First-principles data

With DFT-PBEsol, we obtain for rhombohedral WTi2Mo2C5 (#160) (ε_biax = -3.6% in the (0001) plane) a DOS near E_F (about ±0.2 eV) of 0.419 states/eV per atom, an E_strain of 48.00 meV/atom and a direction-averaged in-plane stress σ_ip (positive for tension) of -22.12 GPa.
Calculations on orthorhombic Ti3IrCu2 (#65) with DFT-r2SCAN yield a titanium 3d density of states at the Fermi energy per eV per titanium atom of 1.06, an iridium 5d density of states at the Fermi energy per eV per iridium atom of 0.26 and a copper 3d density of states at the Fermi energy per eV per copper atom of 0.17.
With DFT-r2SCAN, we obtain for orthorhombic LaMgRh (#62) a formation energy of -0.62 eV atom⁻¹.
With r²SCAN+rVV10 with HSE06 band edges, we obtain for trigonal NiTe2(0001) deposited on wurtz-stannite Cu2CdSiSe4(010) (remark: this method failed a lab check: a barrier's change between two metals on one substrate) a Schottky barrier height for electrons of 0.75 eV and a Schottky barrier height for holes of 0.82 eV.
With r²SCAN with HSE06 band edges, we obtain for Cl on O's site in fergusonite YNbO4 (C2/c) (site 8f at 0.16 0.29 0.66) (remark: further charges may be stable) a zero-phonon line (ZPL) for hole capture at q = 0 of 3.82 eV, a Franck-Condon shift d_FC for capture of a hole by a center of charge 0 of 0.93 eV, an average vibrational quantum for hole capture by a center of charge 0 of 69 meV, a lower-bound estimate of the Huang–Rhys parameter S for hole trapping in charge state 0 of 13.5, a classical hole capture barrier (q = 0) of 2.26 eV and a PL peak position for radiative hole capture by the 0 charge state of 2.89 eV.
Calculations on orthorhombic ScHfIn2 (#65) with DFT-r2SCAN yield a shortest Hf–Hf distance of 3.12 Å, a shortest In–In distance of 3.12 Å and a shortest Sc–Sc distance of 3.12 Å.
With DFT-r2SCAN, we obtain for vacancy-ordered double perovskite Rb2SnCl6 (uniaxial strain ε = +2% along [001]) (remark: without LO-TO splitting) a top zone-centre optical mode of 307 1/cm. When Rb2SnCl6 (Fm-3m) is measured, the highest zone-centre phonon is 318 cm⁻¹ (at room temperature, by Raman spectroscopy, on small crystals).
Calculations on orthorhombic GaTaO4 (#33) (600 K) with DFT-r2SCAN yield a third-order anharmonic force in classically sampled thermal configurations as a percent of the harmonic force of 19, a 100 × τ_4ph⁻¹/τ_total⁻¹ for heat-carrying modes of 10 and an off-diagonal contribution to lattice thermal conductivity in percent of 35.
Calculations on Sr3Rh2Sn4 (C2/m) with DFT-r2SCAN yield a formation energy of -0.69 eV atom⁻¹.
Calculations on orthorhombic Ca4NF5 (#71) (300 K) with DFT-r2SCAN yield a median speed of heat-carrying phonons along the lowest-κ direction of 2.7 km/s and a median relaxation time of heat-carrying phonons along the lowest-κ direction of 4.7 ps.
Calculations on monoclinic TiTa8Nb2 (#12) with DFT-r2SCAN yield a N(E_F) with SOC of 1.37 per eV per atom and an E_coh with spin-orbit coupling of 7.02 eV atom⁻¹.
Calculations on rhombohedral Ca4MnF10 (#166) with r²SCAN+U yield a calcium phonon band centre of 234 1/cm, a manganese phonon band centre of 165 1/cm and a fluorine phonon band centre of 272 1/cm.
Calculations on C3H3N5O4 (P21/c) with DFT-HSE06 yield a calculated lowest direct bandgap of 4.41 eV and a calculated band gap with SOC of 4.33 eV.
With DFT-r2SCAN, we obtain for cubic BaNbO3 a DOS(E_F) of 0.25 per eV per atom.
Calculations on SrCaPt2Ga4 (Amm2) with DFT-r2SCAN yield a Ca NQCC (absolute value) of 3.12 MHz and a highest ν_NQR(Ca) of 0.605 MHz.
Calculations on Ca2PdAu3In2 (P3m1) (+2% biaxial strain in the (0001) plane) with TM yield a calculated energy gap of 0.00 eV.